Simulation summary

Formula & Space group & Case & Functional & Remark & Surface ionization energy [eV] & measured \\
\hline
barium rhodium fluoride BaRhF$_5$ & C2/c, #15 & (10$\bar{2}$)-oriented surface & r2SCAN meta-GGA & - & 5.61 & - \\
zinc beryllium oxide ZnBe$_3$O$_4$ & I$\bar{4}$2m, #121 & (102)-oriented surface, O-terminated, with ZnBe$_3$O$_2$ beneath, from the bulk band edges & r2SCAN meta-GGA & - & 6.82 & - \\
cadmium mercury sulfide CdHg$_2$S$_3$ & Imm2, #44 & (010)-oriented surface, 12.4 Å film & HSE06 hybrid DFT & - & 6.35 & - \\
tetragonal SrHfO3 & I4/mcm & (100) surface, ending in O over SrHfO, from the bulk band edges & HSE06 hybrid DFT & - & 7.18 & - \\
Pb$_3$SSe$_2$(010) surface & P2$_1$/m, #11 & 6.4 Å film & TPSS & - & 4.57 & - \\
rubidium lithium rhodium bromide Rb$_2$LiRhBr$_6$ & P$\bar{3}$m1, #164 & (10$\bar{1}$0)-oriented surface, 12.6 Å film & HSE06 hybrid DFT & - & 6.36 & - \\
LuYO$_2$(O$_2$) & Cm, #8 & (100)-oriented surface, O-terminated, with O and Lu beneath, from the bulk band edges & HSE06 hybrid DFT & - & 7.29 & - \\
SrSnSe2 & R-3m & (0001) surface & r2SCAN+rVV10 & - & 4.78 & - \\
UO2(OH)2 & Cmce & (111) surface, ending in H over O, from the bulk band edges & HSE06 hybrid DFT & - & 7.81 & - \\
barium scandium oxide Ba$_3$Sc$_4$O$_9$ & R$\bar{3}$m, #166 & (02$\bar{2}$7)-oriented surface, Ba$_3$Sc$_4$O$_9$-terminated, with Ba$_3$Sc$_4$O$_9$ beneath, from the bulk band edges & HSE06 hybrid DFT & - & 5.18 & - \\
TlF$_3$ (thallium trifluoride) & Pnma, #62 & (031)-oriented surface, terminated by 0.5 F (out of 2 F), with half a layer of F, 0.5 F (out of 2 F), half a layer of Tl, half a layer of Tl, 1.5 F (out of 2 F), half a layer of F, F, 1.5 F (out of 2 F) and Tl beneath, from the bulk band edges & HSE06 hybrid DFT & - & 11.64 & - \\
hexagonal gadolinia(10$\bar{1}$1) surface & P$\bar{3}$m1, #164 & terminated by half a layer of O, with Gd beneath, from the bulk band edges & r2SCAN meta-GGA & - & 6.01 & - \\
calcium palladium fluoride CaPdF$_6$ & R$\bar{3}$, #148 & (01$\bar{1}$2)-oriented surface, F-terminated, with 2 F beneath, from the bulk band edges & r2SCAN meta-GGA & - & 9.18 & - \\
ordered In$_{0.25}$Al$_{0.75}$P$_{0.5}$Sb$_{0.5}$(11$\bar{2}$0) surface & P3m1, #156 & 8.3 Å film & DFT (PBEsol) & - & 5.13 & - \\
ferrotapiolite (iron(II) tantalate) & - & (100)-oriented surface, terminated by 2 O, with O beneath, from the bulk band edges & r2SCAN+U & - & 6.66 & - \\
Hf$_3$GeO$_8$(111) surface & P$\bar{4}$3m, #215 & terminated by 3 O, with O beneath, from the bulk band edges & r2SCAN meta-GGA & - & 8.16 & - \\
neodymium palladium oxide Nd$_4$PdO$_7$ & P$\bar{1}$, #2 & (3$\bar{1}$0)-oriented surface, O-terminated, with Nd$_3$O$_5$ (out of Nd$_6$Pd$_2$O$_{10}$), Nd and O beneath, from the bulk band edges & HSE06 hybrid DFT & 4f levels left out & 5.28 & - \\
KMnO4 & Pnma & (100) surface, ending in O over Mn, 2 O and KO, from the bulk band edges & HSE06 hybrid DFT & - & 9.40 & - \\
InSbS$_2$Se & P2$_1$/m, #11 & freestanding sheet, 1 layer & r2SCAN+D3(BJ) & - & 6.01 & - \\
PbSe & Cmcm & (131) surface, ending in PbSe over PbSe, from the bulk band edges & HSE06 hybrid DFT & - & 4.99 & - \\
ordered CuIn$_{0.5}$Al$_{0.5}$Te$_2$(100) surface & I$\bar{4}$2m, #121 & 15.2 Å film & HSE06 hybrid DFT & - & 4.90 & - \\
Rh2O3(II)-type Fe2O3 & Pbcn & (100) surface, ending in O over Fe, from the bulk band edges & r2SCAN+U & - & 6.11 & Fe2O3 (hematite (alpha, corundum type), R-3c): surface ionisation energy = 6.6 eV (film, photoelectron spectroscopy) \\
ordered Hf$_{0.6}$Zr$_{0.2}$Ti$_{0.2}$Se$_2$ & Cm, #8 & freestanding sheet, 2 layers & TM & - & 5.51 & - \\
niocalite (Ca$_7$NbSi$_4$O$_{17}$F) & - & (11$\bar{1}$)-oriented surface, terminated by half a layer of O, with Ca beneath, from the bulk band edges & r2SCAN meta-GGA & - & 6.27 & - \\